Calculated properties

K2NiF4-type dicalcium germanate
functional: r²SCAN
ΔE_f: -2.70 eV per atom

C4A3 (Ca₄Al₆O₁₃) (#217), Al self-interstitial, under the most favorable growth conditions for the defect
functional: r²SCAN with HSE06 band edges
E_form at the VBM (q = +3): -9.12 eV
E_form at the VBM (q = +1): -2.01 eV

P21/m Ir4Si5(100) on R-3m RbSmO2(0001)
functional: r²SCAN+rVV10
minimum atom–atom distance between film and substrate: 3.44 Å
interfacial dipole shift: 3.05 eV

Fe₂TiSi (#123)
functional: r²SCAN
ε″ (interband, 3 eV): 26
ε″ (interband, 5 eV): 11

AgHg2BSe4 (I-4), -0.8% biaxial strain in the (001) plane
functional: PBEsol
E_strain: 0.549 meV atom⁻¹
mean in-plane stress (negative in compression): -0.473 GPa

CuFeI₂Cl₂ (#5)
functional: r²SCAN+U+rVV10
total magnetic moment per atom: 0.00 μ_B/atom

trinickel phosphide (110)/niobium diboride (101̄1)
functional: r²SCAN+rVV10
W_sep: 3.20 J/m^2
minimum atom–atom distance between film and substrate: 2.00 Å
contact potential difference Φ(Ni₃P) − Φ(NbB₂): 0.45 eV

PbNiTeO₆ (#163)
functional: HSE06
size of the largest magnetic moment inside any nickel atomic sphere: 1.77 μ_B

vacancy-ordered double perovskite Cs2TeBr6 (Fm-3m)
functional: optB86b-vdW
theoretical electronic band gap: 1.86 eV
experimental value: optical gap = 2.68 eV (powder, UV-visible absorption)

VTe₂H (#160)
functional: PET-OMat-S+D3(BJ) (machine-learned potential)
ΔE_f: -0.30 eV per atom

1T-tantalum(IV) selenide (#164), -2% axial strain in the [11̄00] direction
functional: HSE06+D3(BJ)
lowest optical-branch frequency at the BZ center (negative for an imaginary mode): 165.4 cm^-1

CuPN₂ (#122)
functional: AFQMC on the volume (with the RPA's size correction)
equilibrium volume V_0 from auxiliary-field QMC: 9.60 Å³ per atom
relative AFQMC correction to the equilibrium volume: 0.3 %
AFQMC bulk modulus: 220 GPa

AgBiP2S6 (P-1)
functional: r²SCAN+rVV10
per-axis rms displacement of Ag atoms from equilibrium at 0 K: 0.057 Å
per-axis rms displacement of Bi atoms from equilibrium at 0 K: 0.040 Å
per-axis rms displacement of P atoms from equilibrium at 0 K: 0.047 Å
per-axis rms displacement of S atoms from equilibrium at 0 K: 0.055 Å

Ir₃Pt₂Ni (#12)
functional: r²SCAN
⟨d⟩ from the Ir site to its 12 NNs: 2.708 Å

amorphous Al53Hf47 oxide
functional: r²SCAN+rVV10
remark: a learned potential made the glass; this method failed its lab check; its conductivities tend to be low
Allen–Feldman (AF) thermal conductivity at T = 300 K: 0.913 W/m·K
heat diffusivity at 300 K: 0.361 mm²/s

zirconium nickel stannide half-Heusler, hole transport
functional: HSE06+SOC
Seebeck coefficient at 300 K and a carrier concentration of 1e+18 cm⁻³: 608 uV/K
Seebeck coefficient at 300 K and a carrier concentration of 1e+19 cm⁻³: 410 uV/K
Seebeck coefficient at 300 K and a carrier concentration of 1e+20 cm⁻³: 214 uV/K
Seebeck coefficient at 300 K and a carrier concentration of 1e+21 cm⁻³: 59 uV/K